compound & method & unit cell volume [Å³] \\
\hline
CaMg2As2 (CaAl2Si2 type, trigonal, P-3m1, 5 atoms per cell, literature diffraction) & experiment & 116.3 \\